First-principles data

HSE06 run on Cu2MgSiS4 (Pmn21) finished: calculated energy band gap = 3.1 eV [observed: band gap = 3.2 eV (powder, UV/Vis/NIR diffuse reflectance)]
DD-r²SCANH with spin-orbit coupling run on triclinic In3AsS6 (No. 2) finished: calculated energy band gap = 1.6 eV
GW (G0W0@PBE) run on rhombohedral Bi2Se2Te (No. 160) finished: calculated energy band gap = 0.7 eV [observed: Bi2Se2Te (alloy, R-3m): band gap = 0.25 eV (ARPES at 10-80 K)]
HSE06 run on Ba3ZrRuO7 (I4mm) finished: calculated energy band gap = 0.8 eV